Computed values

Task: estimate the r2SCAN result for PrRu2Ge2 in I4/mmm.
Answer: incompressibility 132 GPa

Task: estimate the r2SCAN result for ZnAl10O16 in R3m.
Answer: incompressibility 212 GPa

Task: estimate the r2SCAN result for W$_{2}$IrRh in P4/mmm, no. 123.
Answer: incompressibility 338 GPa

Task: estimate the PBEsol result for Pd$_{2}$Cu$_{3}$ in C2/m, no. 12.
Answer: incompressibility 182 GPa

Q: What does PBEsol give for Fr$_{2}$MoOCl$_{5}$ in I4mm, no. 107?
A: The incompressibility is 11 GPa.

Task: estimate the r2SCAN result for SrWNiAs2 in I-4m2.
Answer: incompressibility 80 GPa

Q: What does rev-vdW-DF2, Reuss's bound, as under hydrostatic pressure give for α-SnSe in Pnma?
A: The incompressibility is 29 GPa.
Experiment gives it a bulk modulus of 31.1 GPa (alpha-SnSe, GeS type, orthorhombic Pnma, synchrotron powder XRD in DAC).

Q: What does r²SCAN+U give for tricalcium tungstate in R3, no. 146?
A: The incompressibility is 119 GPa.

Task: estimate the r2SCAN result for SrZr$_{4}$(AsO$_{4}$)$_{6}$ in R$\bar{3}$, no. 148.
Answer: incompressibility 49 GPa

Q: What does r2SCAN give for TiTaCu in P4/nmm, no. 129?
A: The incompressibility is 158 GPa.

Task: estimate the r2SCAN result for Li$_{2}$RhAl in F$\bar{4}$3m, no. 216.
Answer: incompressibility 87 GPa

Task: estimate the r2SCAN result for lanthanum dioxycarbonate in C2/c, no. 15.
Answer: incompressibility 117 GPa

Q: What does r2SCAN give for Sc$_{2}$Pd$_{5}$Au$_{5}$ in C2/m, no. 12?
A: The incompressibility is 155 GPa.

Task: estimate the r2SCAN result for Rh2HfAl in I4/mmm.
Answer: incompressibility 205 GPa

Q: What does r²SCAN+rVV10 give for La$_{2}$SbSe in P4/mmm, no. 123?
A: The incompressibility is 65 GPa.

Task: estimate the r2SCAN result for InGa$_{25}$N$_{4}$ in R$\bar{3}$m, no. 166.
Answer: incompressibility 73 GPa